Calculations on Si<sub>2</sub>As<sub>2</sub>O (Cmc2<sub>1</sub>, No. 36) with mBJ yield a mean electron mass of 0.42 m_e.

Calculations on GaAs with 50% GaSb, doped with 10^17.5 cm⁻³ Zn, grown at 550 °C with anion share 0.3 with VASP (PBEsol with hybrid band edges) (remark: an upper limit) yield a log10 of the compensating charge per cm³ of 12.

With PBE, we obtain for TiAgIr<sub>2</sub> (P4/mmm, No. 123) (on the lattice of TiAgAl2) (remark: without LO-TO splitting) a top optical phonon of 182 cm-1.

Calculations on Cs<sub>2</sub>PbTeO<sub>6</sub> (Fm-3m, No. 225) with r2SCAN+rVV10 yield a bulk modulus of 85 GPa.

With r2SCAN+D4, we obtain for GaSbO<sub>3</sub> (R-3, No. 148) a net moment of 0.00 μB/atom.

With LDA, we obtain for full-Heusler TiNi<sub>2</sub>Sn a volume of 13.3 Å³/atom. Experiment gives it a volume of 14.11 Å³/atom (diffraction).

With r2SCAN, we obtain for ordered HgS<sub>0.5</sub>Se<sub>0.5</sub> (P-4m2, No. 115) (-0.5% uniaxial strain along [001]) an energy relative to the unstrained cell of 0.053 meV/atom and a uniaxial stress, positive in tension of -0.100 GPa.

With r2SCAN, we obtain for fcc Ir (Fm-3m) (+2.4% uniaxial strain along [001]) a volume of 14.4 Å³/atom. In experiments on unstrained Ir (Fm-3m), the volume is 14.15 Å³/atom (diffraction).

With PBEsol, we obtain for zinc-blende GaAs (F-43m) (+2.4% uniaxial strain along [110]) a density of 5.153 g/cm³, a mean distance to the nearest neighbour of 2.465 Å, a shortest distance from As to its first shell of neighbours of 2.465 Å, a longest distance from As to its first shell of neighbours of 2.484 Å and a mean transverse strain of -0.585 %. Measurements on unstrained GaAs (cubic, F-43m) find a density of 5.318 g/cm³ (300 K).

With r2SCAN+rVV10, we obtain for HgB2C8N8 (P-3m1) an energy of formation of 0.37 eV/atom.

With PBEsol, harmonic, we obtain for Tm<sub>2</sub>MgGe<sub>2</sub> (P4/mbm, No. 127) a top of the phonon spectrum by PBEsol of 266 cm⁻¹, a most imaginary phonon (negative, or 0 if there is none) by PBEsol of 0 cm⁻¹, a lowest optical phonon at Γ (negative if imaginary) by PBEsol of 76 cm⁻¹, a mean frequency of Ge's vibrations by PBEsol of 163 cm⁻¹, a root-mean-square displacement of Ge along one axis at 298 K by PBEsol of 0.075 Å and a root-mean-square displacement of Ge along one axis at 0 K by PBEsol of 0.0398 Å.

Calculations on LiYMgBr6 (P312) with HSE06 yield a calculated least direct gap of 5.30 eV.

With r2SCAN+rVV10, we obtain for YRh<sub>3</sub>Si<sub>2</sub> (Cmmm, No. 65) a volume of 15.6 Å³/atom.

With r2SCAN, we obtain for O3-NaTiO<sub>2</sub> (remark: the magnetic order is undecided) a largest atomic moment of 0.67 μB, a magnetisation of 0.00 T, a size of the spin polarisation at Fermi level of 0.0 % and a lead of parallel spins over the best other order of -2 meV per magnetic atom.

Calculations on anti-Ruddlesden–Popper Ca<sub>4</sub>As<sub>2</sub>O with r2SCAN yield a density of 3.42 g/cm³, an energy above competing phases of -51 meV/atom and a cohesive energy of 4.37 eV/atom.

With HSE06, we obtain for GaRuO4 (P21/c) a net moment of 0.00 μB/atom.

Calculations on Li11Co6O18 (Fdd2) with r2SCAN+U yield a calculated band gap of 0.19 eV.

Calculations on EuPd<sub>2</sub>Sn<sub>2</sub> (P4/nmm, No. 129) (+1.5% biaxial strain in the (100) plane, other dimensions held) with PBEsol yield a net moment of 1.38 μB/atom.

Calculations on Rh<sub>4</sub>CuAl<sub>3</sub> (P4/mmm, No. 123) with r2SCAN yield a bulk modulus of 213 GPa.

With PBEsol, we obtain for rutile ruthenium oxide (+0.5% uniaxial strain along [001]) a phonon-limited resistivity at 300 K of 37.8 μΩ cm. In the lab, unstrained RuO2 (P42/mnm) shows a resistivity of 28 μΩ cm (295 K).

Calculations on Mg3ZnO4 (Pm-3m) with PBEsol yield a bulk modulus of 166 GPa.

With EAM (force field), we obtain for TiTaW<sub>2</sub> (P4mm, No. 99) an elastic constant C44 of 122.1 GPa, a Poisson's ratio (Hill average) of 0.300, a longitudinal speed of sound in a polycrystal of 4.815 km/s, a transverse speed of sound in a polycrystal of 2.571 km/s and an elastic Debye temperature of 334.7 K.

With r2SCAN+rVV10, we obtain for bismuth trichloride (Immm, No. 71) a net moment of 0.00 μB/atom.

Calculations on D022 VPt3 (I4/mmm) with r2SCAN yield a bulk modulus of 257 GPa.